Computed values

ScZrFeCu in #216 by DFT (r2SCAN) => 3d orbital population per Cu atom (occupied states) 9.6, E_F-referenced center of mass of the occupied Cu 3d partial DOS -3.43 eV
white tin (tin), +3% uniaxial strain along [110] by DFT (r2SCAN) => average volume per atom 27.9 Å³/atom [measured: unstrained Sn (I41/amd): volume 27.06 Å³/atom (298 K, diffraction)]
Mg2In2SeS4 in P-3m1, at 300 K by r²SCAN+rVV10 => cutoff frequency for 50% of the phonon heat transport in 100 nm grains 71 cm^-1, cutoff frequency for 90% of the phonon heat transport in 100 nm grains 120 cm^-1
PtOF2 in Pca21, holes by HSE06 + spin-orbit coupling (remark: The holes are so heavy that they may hop rather than move in bands, which the calculation assumes) => Seebeck coefficient S at T = 600 K and doping concentration 1e+18 cm⁻³ 780 μV K⁻¹, Seebeck coefficient S at T = 600 K and doping concentration 1e+19 cm⁻³ 582 μV K⁻¹, Seebeck coefficient S at T = 600 K and doping concentration 1e+20 cm⁻³ 384 μV K⁻¹, Seebeck coefficient S at T = 600 K and doping concentration 1e+21 cm⁻³ 187 μV K⁻¹
Al₇As₅Sb₂ in #160, Ge atom occupying an Al lattice site (site 7 of 7), 1 in 21 by DFT (r2SCAN) => unit-cell parameter a 4.125 Å, length of lattice vector c 70.73 Å, ⟨d⟩ from the doped site to its 4 NNs 2.621 Å, relative variation of the volume per atom 0.533 %
La₂AuAl in #11 by DFT (r2SCAN) => interband imaginary permittivity ε″ at 3 eV 7.5, interband imaginary permittivity ε″ at 5 eV 4.9
TiAl3-type Pd₃In, Mg atom occupying an In lattice site, 1 in 8 by DFT (r2SCAN) => unit-cell parameter a 4.116 Å, length of lattice vector c 7.508 Å, ⟨d⟩ from the doped site to its 12 NNs 2.809 Å, relative variation of the volume per atom -0.530 %
CeScS₃ in #62, at 300 K by DFT (r2SCAN) => frequency at 50% cumulative lattice thermal conductivity 49 cm^-1, frequency at 90% cumulative lattice thermal conductivity 212 cm^-1
NbCoNi in #63 by r²SCAN + spin-orbit coupling => orbital moment μ_L of Co for spins parallel to the c axis 0.054 μB, orbital moment μ_L of Ni for spins parallel to the c axis 0.008 μB
TiRu₂MoN₄ in #156 by DFT (r2SCAN) => N(E) within ~0.2 eV of E_F 0.669 states/eV per atom
Mg₄Ag₅ in #193 by DFT (r2SCAN) => average Bader charge of Mg 1.54 e, average Bader charge of Ag -1.23 e
CsRbMoO4 in P21/m by DFT (r2SCAN) => 2p orbital population per O atom (occupied states) 4.9, occupied O 2p band center relative to the valence band maximum -1.22 eV
Sr₂Mg(BO₃)₂ in #166 by DFT (r2SCAN) (remark: has imaginary modes; without LO-TO splitting) => ω_max(Γ) 1271 cm^-1
RhRuO4 in P21/c by DFT (r2SCAN) => elastic stiffness constant C11 395 GPa, elastic stiffness constant C12 232 GPa, elastic stiffness constant C13 196 GPa, elastic stiffness constant C22 307 GPa, elastic stiffness constant C23 209 GPa, elastic stiffness constant C33 484 GPa
Ba₂ZnIn₃ in #8 by r²SCAN+rVV10, for the best-conducting or the mean polarisation (remark: above a zero of ε1 at 0.66 eV that is too damped to count) => lowest plasmon energy ħω_p (highest-conductivity or averaged polarization) 10.34 eV
FrRuS2 in Immm by r²SCAN+rVV10 => ΔE_hull 69 meV per atom, density 5.53 g/cm3, formation energy with SOC -0.794 eV atom⁻¹